DFT results

- CuFe5O8 [No. 216]: r²SCAN highest magnetic moment on any atom 3.81 μB, magnetization 1.18 T, absolute DOS spin polarization at EF 100 %, energy gain of the FM state over the most stable alternative spin configuration -154.6 meV per magnetic atom; vs observed: Cu0.5Fe2.5O4 (alloy, Fd-3m): saturation moment per atom = 0.7143 μB (10 K, saturation magnetization)